When C1 Ce1 Cr2 Si2 in P4/mmm, No. 123 is calculated with DFT (r2SCAN), the plasma frequency is 2.68 eV, the rms Fermi velocity is 2.30 ×10⁵ m/s, the resistivity times mean free path is 17.1 ×10⁻¹⁶ Ω m², the lowest plasma frequency is 2.39 eV, the highest plasma frequency is 2.82 eV and the resistivity times mean free path along best axis is 15.5 ×10⁻¹⁶ Ω m². When Ag2 Cu1 O12 P4 in C2/c, No. 15 is calculated with DFT (r2SCAN), the energy above hull is 0.0 meV/atom, the cohesive energy is 4.85 eV/atom and the density is 4.06 g/cm³. When chalcopyrite CuInS2 in I-42d, No. 122 is calculated with BEEF-vdW, the volume is 22.3 Å³ per atom. Experiment gives it a volume of 21.22 Å³/atom (diffraction). When Pd2 Si1 Zn3 in Fd-3m, No. 227 is calculated with DFT (r2SCAN), the energy of formation is -0.36 eV per atom. When Bi1 Mn1 O6 Sb1 in P-31c, No. 163 is calculated with r²SCAN+U, the sizes of spin moments (with spin-orbit coupling, Mn) is 2.63 μB. We ran r²SCAN + SOC on GaCrVO6 in P42nm and found that its magnetic anisotropy constant is 0.092 MJ/m³, its magnetic anisotropy energy is 0.050 meV per magnetic atom, its magnetic anisotropy field is 0.86 T, its magnetic hardness parameter is 1.27, its bound on the energy product is 14 kJ/m³ and its spin magnetisation is 0.27 T. When Ba3 Cu1 O6 Pt1 in C2/c, No. 15 is calculated with DFT (r2SCAN), the energy above hull is 0.0 meV/atom, the cohesive energy is 5.00 eV/atom, the density is 7.37 g/cm³ and the formation energy with spin-orbit coupling is -2.034 eV/atom. We ran r²SCAN+rVV10 on AlInP2(100) [zincblende (110)] grown on AlInAs2(112) [zincblende (110)], lattice match 3 (remark: not checked against measurements) and found that its valence offset (film less substrate) is -0.48 eV and its conduction offset (film less substrate) is 0.19 eV. When Gd1 O2 Te1 Y1 in I4mm, No. 107 is calculated with DFT (r2SCAN), the distance to the next valence band of its spin is 0.04 eV. When Ag1 Au3 Ba2 Sn4 in P-4m2, No. 115 is calculated with DFT (r2SCAN), the field gradient Vzz (Ba) is 3.63 ×10²¹ V/m², the field gradient's asymmetry (Ba) is 0.07, the quadrupole coupling size (Ba) is 20.7 MHz, the highest NQR line (Ba) is 10.4 MHz, the field gradient Vzz (Ag) is -2.25 ×10²¹ V/m² and the field gradient's asymmetry (Ag) is 0.00. When Ca1 Cd1 Cu4 O6 in Pmm2, No. 25 ((100) biaxial strain, ε∥ = +3%, ε⊥ = 0) is calculated with DFT (r2SCAN), the density of states within about 0.4 eV of the Fermi level is 0.296 states/eV per atom and the mean in-plane stress, positive in tension is 4.353 GPa. We ran r²SCAN+rVV10 on Ca2 Cl8 Na1 Tl1 in P2/m, No. 10 and found that its volume is 26.6 Å³ per atom. We ran DFT (r2SCAN) on Al4 Ga1 N2 P3 in I-4m2, No. 119 ((001) biaxial strain, ε = -1.2%) and found that its lowest optical phonon at the zone centre (negative if imaginary) is 96.37 cm⁻¹. When the (10-10) facet of Bi1 Mg5 in P-62m, No. 189 (film 14.4 angstroms in thickness) is calculated with DFT (r2SCAN), the mean distance to the nearest neighbour is 3.105 Å, the distance between the film's outermost nuclei is 12.80 Å and the shortest distance between two atoms is 3.023 Å. We ran DFT (r2SCAN) on ScVC2 in R-3m and found that its bulk modulus is 236 GPa. We ran r²SCAN+rVV10 on F1 Te1 Y1 in P4/nmm, No. 129 (300 K) and found that its median speed (heat carriers along the best direction) is 2.1 km/s and its median lifetime (heat carriers along the best direction) is 2.9 ps. We ran DFT-LDA on FeCo2In in P4/mmm and found that its net moment is 1.22 μB per atom. When the (010) facet of Cu3 P1 S1 Se3 in Cm, No. 8 (terminated by half a plane of CuSe over CuPSeS, from the bulk band edges) is calculated with hybrid DFT (HSE06), the surface electron affinity is 4.74 eV. When B1 Pd4 Pt2 Y2 in P4/mmm, No. 123 is calculated with DFT (r2SCAN), the elastic constant (C11) is 243 GPa, the elastic constant (C12) is 102 GPa, the elastic constant (C13) is 125 GPa, the elastic constant (C33) is 208 GPa, the elastic constant (C44) is 37.8 GPa and the elastic constant (C66) is 17.2 GPa. When Au4 Cu1 In4 in I-42m, No. 121 is calculated with DFT (r2SCAN) (remark: elastically unstable), the elastic constant (C11) is 99.2 GPa, the elastic constant (C12) is 54.5 GPa, the elastic constant (C13) is 44.1 GPa, the elastic constant (C33) is 73.1 GPa, the elastic constant (C44) is 8.9 GPa and the elastic constant (C66) is -4.4 GPa. We ran hybrid DFT (HSE06) on substitutional Cr on the Li site (Cr_Li) in ordered LiTa0.25Nb0.75O3 in R3, No. 146 (Wyckoff site 3a, x = 0, y = 0, z = 0.5) (remark: further charges may be stable) and found that its transition level above valence band (+2/+1) is 4.41 eV and its transition level below conduction band (+2/+1) is 0.70 eV. We ran HSE06 + SOC on p-type conduction in Cd2 O7 P2 in P-1, No. 2 and found that its highest power factor over relaxation time (300 K) is 9.4 ×10¹⁰ W/(m K² s), its highest power factor over relaxation time (600 K) is 20 ×10¹⁰ W/(m K² s) and its highest power factor over relaxation time (900 K) is 23 ×10¹⁰ W/(m K² s). We ran r²SCAN+D3(BJ) on Cl6 Li1 Rb1 Sn1 in P312, No. 149 (P = 2 GPa) and found that its volume is 26.5 Å³ per atom. We ran r²SCAN+rVV10 on C3H3BrN2O3 in P2_1/m, No. 11 and found that its volume is 11.4 Å³ per atom. When electrons in LaYO2Te in I4mm is calculated with HSE06 + SOC, the highest power factor over relaxation time (300 K) is 12 ×10¹⁰ W/(m K² s), the highest power factor over relaxation time (600 K) is 24 ×10¹⁰ W/(m K² s) and the highest power factor over relaxation time (900 K) is 35 ×10¹⁰ W/(m K² s). When the NdCd(110)/InGaN2(100) [wurtzite (11-20)] interface is calculated with r²SCAN+rVV10 (remark: this method failed a lab check: work of separation), the work of separation is 2.58 J/m². When O4 Ru1 Sb1 in I4_1md, No. 109 is calculated with hybrid DFT (HSE06), the calculated least direct gap is 1.93 eV. When P1 Ti1 V2 in Cmcm, No. 63 is calculated with DFT (r2SCAN), the absorption of a small sphere in water (400 to 700 nm) is 11 μm²/μm³ and the absorption of a small sphere in water (700 to 1350 nm) is 4.2 μm²/μm³. We ran r²SCAN+rVV10 on Sb2TeI in R-3m and found that its band centre from the valence band top (filled shells, Te 5p) is -3.34 eV, its electrons per atom (filled shells, I 5p) is 5.2 and its band centre from the valence band top (filled shells, I 5p) is -3.24 eV. When p-type conduction in Ag5 F8 La1 in I-4m2, No. 119 is calculated with HSE06 + SOC (remark: The holes are so heavy that they may hop rather than move in bands, which the calculation assumes), the Seebeck coefficient at 300 K (doping 1e+18 per cm³) is 765 μV/K, the Seebeck coefficient at 300 K (doping 1e+19 per cm³) is 566 μV/K, the Seebeck coefficient at 300 K (doping 1e+20 per cm³) is 368 μV/K and the Seebeck coefficient at 300 K (doping 1e+21 per cm³) is 168 μV/K. We ran DFT (r2SCAN) on Ga3 Ge2 Pt1 Y3 in P-62m, No. 189 and found that its unscreened plasma energy of free electrons is 3.47 eV, its least unscreened plasma energy over polarisations is 3.35 eV, its lowest plasmon is 14.97 eV, its sunlight absorbed by an opaque piece is 48 %, its daylight through a 10 nm film is 19 % and its width of hyperbolic range is 0.00 eV. When Ca1 O4 Os1 in Cmcm, No. 63 is calculated with DFT (r2SCAN), the calculated band gap with spin-orbit coupling is 0.00 eV.